Simulation summary

## In2MnSe3S (P1, #1)
r²SCAN+rVV10 results
B/G ratio: 2.09
longitudinal elastic wave velocity (v_l): 3.39 km/s
shear-wave speed c_s: 1.83 km/s
average speed of sound: 2.05 km/s
Debye temperature T_D: 203 K
κ_ph,min: 0.44 W m-1 K-1

## CsSnBi (Imm2)
r²SCAN results
r2SCAN-BTE κ_l ∥ a at 300 K: 0.25 W m-1 K-1
BTE-calculated b-direction phonon thermal conductivity κ_ph at 300 K in r2SCAN: 0.25 W m-1 K-1
c-axis lattice thermal conductivity at 300 K from the Boltzmann transport equation with r2SCAN: 0.24 W m-1 K-1
Λ_50 at 300 K (phonon BTE, r2SCAN): 11.9 nm
mean κ_lat at 300 K with no phonon–isotope scattering (r2SCAN phonon BTE): 0.25 W m-1 K-1
four-phonon scattering fraction for heat-carrying modes at 300 K from the Boltzmann transport equation with r2SCAN: 15.0 %

## Sr-Pd-Al compound SrPdAl3 (I4mm, #107)
r²SCAN results
minimum Pd–Al interatomic distance: 2.54 Å
minimum Sr–Al interatomic distance: 3.28 Å

## fluorite-type Sn2Pt
r²SCAN results
volume: 22.7 Å³/atom
measured: volume = 22.19 Å³/atom (diffraction)

## GaAlSe3 (gallium aluminum selenide) (Cmc21, #36), -1.2% biaxial strain in the (010) plane
rev-vdW-DF2 results
directionally averaged hole effective mass (harmonic mean): 1.394 mₑ
strain energy: 3.081 meV atom⁻¹
average in-plane stress (σ_xx + σ_yy)/2 (tensile > 0): -1.734 GPa

## Bi2Mg4O9 (bismuth magnesium oxide) (P-3c1, #165), (01-11) surface plane, top layer O, then Mg and O, from the bulk band edges
r²SCAN results
surface EA: 4.69 eV

## Ta2V3Si4 (tantalum vanadium silicide) (P21/c, #14)
r²SCAN results
tantalum 5d density of states at the Fermi energy per eV per tantalum atom: 0.62
vanadium 3d density of states at the Fermi energy per eV per vanadium atom: 1.22
silicon 3p density of states at the Fermi energy per eV per silicon atom: 0.082

## alpha-Fe2O3
r²SCAN+rVV10 results
total magnetic moment per atom: 2.00 μ_B/atom
measured: saturation moment per atom = 0.002 μB (α (hematite), in a saturating field, along perpendicular to [111], weak ferromagnetic moment of canted antiferromagnet)

## Ba2CaGa2P4 (barium calcium gallium phosphide) (C2/m, #12)
r²SCAN+rVV10 results
minimum Ga–P interatomic distance: 2.30 Å
minimum Ca–P interatomic distance: 2.88 Å
minimum Ba–P interatomic distance: 3.22 Å

## Y2NbC2 (yttrium niobium carbide) (C2/c, #15)
r²SCAN results
stiffness matrix element C11: 271 GPa
stiffness matrix element C12: 57.3 GPa
stiffness matrix element C13: 66.4 GPa
stiffness matrix element C22: 185 GPa
stiffness matrix element C23: 55.9 GPa
stiffness matrix element C33: 269 GPa

## SrIr3P2 (strontium iridium phosphide) (C2/m, #12)
r²SCAN results
minimum Ir–P interatomic distance: 2.27 Å
minimum Sr–P interatomic distance: 2.97 Å
minimum Sr–Ir interatomic distance: 3.04 Å

## Hf3Mn2Si4 (C2/m)
r²SCAN results
total magnetic moment per atom: 0.00 μ_B/atom

## L10 CoPt (P4/mmm), +4.5% biaxial strain in the (001) plane, other dimensions held
LDA results
density of states within about 0.2 eV of the Fermi energy: 1.331 states/eV per atom
mean magnitude of the group velocity on the Fermi surface: 3.405 10⁵ m/s
degree of spin polarisation around E_F: -67.01 %
maximum local spin moment: 1.867 Bohr magnetons
magneto-crystalline anisotropy energy per atom (positive values indicate an easy axis): 0.298 meV atom⁻¹
uniaxial magnetocrystalline anisotropy constant K_u (positive for easy axis): 3.471 MJ/m³
measured: CoPt (P4/mmm): ordered moment = 1.7 μB (for Co, on a powder); unstrained CoPt (P4/mmm): magnetic anisotropy constant = 4.9 MJ/m³

## SbBO3 (C2/c, #15)
r²SCAN+rVV10 results
electric field gradient V_zz at Sb: -35.7 ×10²¹ V/m²
antimony electric field gradient (EFG) asymmetry parameter: 0.21
magnitude of e²qQ/h at the Sb site: 469 MHz
frequency of the uppermost Sb NQR line: 139 MHz
electric field gradient V_zz at B: 2.71 ×10²¹ V/m²
boron electric field gradient (EFG) asymmetry parameter: 0.21

## CaAg(010)/SrSb2O6(10-12) junction
r²SCAN+rVV10 results
shortest film–substrate distance: 2.15 Å
potential step due to the interface dipole: -1.17 eV

## Rb2KCmF6 (P21/c)
r²SCAN results
total magnetization: 7 μB per formula unit
μ_0M: 0.39 T

## grandidierite (MgAl3SiO9B)
r²SCAN results
B/G ratio: 1.75
longitudinal elastic wave velocity (v_l): 9.63 km/s
shear-wave speed c_s: 5.48 km/s
average speed of sound: 6.09 km/s
Debye temperature T_D: 819 K
κ_ph,min: 2.3 W m-1 K-1

## Sr2ZnNi2P4O16 (P1, #1)
r²SCAN+U results
energy above the convex hull: 92 meV atom⁻¹
density ρ: 4.06 g/cm³

## Fe3Ni2 (P4/mmm)
r²SCAN results
formation energy: -0.07 eV/atom

## Hf-Nb-In compound Hf2NbIn (Cmcm, #63)
HISS results
volume: 20.7 Å³/atom

## MgAg2ZrSe4 (magnesium silver zirconium selenide) (I-4, #82)
PBEsol results
directionally averaged hole effective mass (harmonic mean): 1.026 mₑ

## RbK3ZnSb2 (rubidium potassium zinc antimonide) (P63/mmc, #194)
r²SCAN+rVV10 results
calculated E_gap: 1.41 eV

## Sc2ZrN2 (scandium zirconium nitride) (R-3m, #166)
r²SCAN results
mean Bader basin volume V_Bader of Sc: 15.7 Å3
mean Bader basin volume V_Bader of Zr: 11.7 Å3
mean Bader basin volume V_Bader of N: 13.8 Å3

## wurtzite ZnSe (P63mc, #186)
r²SCAN results
electron mass m* in the basal (ab) plane: 0.14 mₑ
electron mass parallel to the c-axis: 0.12 mₑ
measured: ZnSe (F-43m): electron mass = 0.13 m_e; ZnSe (cubic, F-43m): electron mass = 0.17 m_e